RbNaWSe4 in No. 11 by r2SCAN+rVV10 => enthalpy of formation -0.88 eV/atom
MnPt8Cu2 in No. 12 by r²SCAN => unsigned on-site spin magnetic moment (Mn, w/ SOC) 4.02 Bohr magnetons
CsK2AlAs2 in No. 72 by r2SCAN+rVV10 => distance to the convex hull 52 meV per atom, cohesive energy Ec 2.72 eV/atom, ρ_calc 3.22 g/cm3
WTe2 (001) deposited on CuGaS2 (101) by r2SCAN+rVV10 with HSE06 band edges (remark: this method failed a lab check: a barrier's change between two metals on one substrate) => n-type Schottky barrier height 1.46 eV, p-type Schottky barrier height 0.72 eV
TlHoTe2 in No. 166 by PBEsol, with HSE06's band energies => momentum relaxation time τm of electrons 13 fs, μe (best axis, full e–ph matrix elements) 45 cm²/Vs, abs(S) at ne = 10¹⁸ cm⁻³ (same model) 600 μV K⁻¹, HSE06 electron DOS effective mass 2.65 m_0, in-plane (basal) mobility of electrons in a uniaxial crystal 45 cm²/Vs, n-type weighted mobility 160 cm²/Vs
V2SeS3N6Cl4 in No. 1 by rev-vdW-DF2 (remark: doubtful) => CBM effective mass 5.17 m_0
LaYV2O8 in No. 119 by r²SCAN => distance to the convex hull 18 meV per atom, cohesive energy Ec 6.62 eV/atom, ρ_calc 4.44 g/cm3
BaYAgSeS2 in No. 63 by r2SCAN+rVV10 and r2SCAN => Froehlich coupling parameter of the electron polaron 2.25, conduction-band polaron binding energy 61 meV, polaron mass for electrons 1.3 m_0, dimensionless Fröhlich hole–phonon coupling constant 2.09, Eb (hole polaron) 56 meV, polaron mass for holes 1.0 m_0
Sc2Ag3 in No. 139, P = 2.5 GPa by PBEsol => wavenumber of the lowest-lying optical phonon at the Brillouin zone centre (negative if imaginary) 96.86 1/cm
In2AlN2P in No. 156 by PET-OMat-S (machine-learned potential) => enthalpy of formation -0.22 eV/atom
Ti4C3N in R-3m, neutral C vacancy, site 3a at 0 0 0, C-rich by r²SCAN => unrelaxed formation energy E_f 1.73 eV, Δμ_tot 0.0 Bohr magnetons
ScTiSb in No. 139 by r²SCAN => unsigned on-site spin magnetic moment (Ti, w/ SOC) 1.08 Bohr magnetons
B20 RuGe by HSE06 => calculated minimum direct band gap 0.70 eV, calculated band gap including spin-orbit coupling 0.52 eV; vs experiment: band gap = 0.15 eV (B20 cubic, ceramic, electrical resistivity)
alpha-quartz SiO2 in P3221, As on Si's site next to C on Si's site by r²SCAN (remark: the host may rearrange around As_Si–C_Si(-1)) => metastable acceptor ionization energy (1-/0) 2.73 eV
MAX-phase Ti2GeC by RPBE => G_iso 101 GPa, polycrystalline Young's modulus E 247 GPa, isotropic Poisson's ratio 0.217, elastic tensor component C11 272 GPa, elastic tensor component C12 71.3 GPa, elastic tensor component C13 87.6 GPa
LaScAg2Cd2As4 in No. 156 by PBEsol (remark: doubtful) => CBM effective mass 0.09 m_0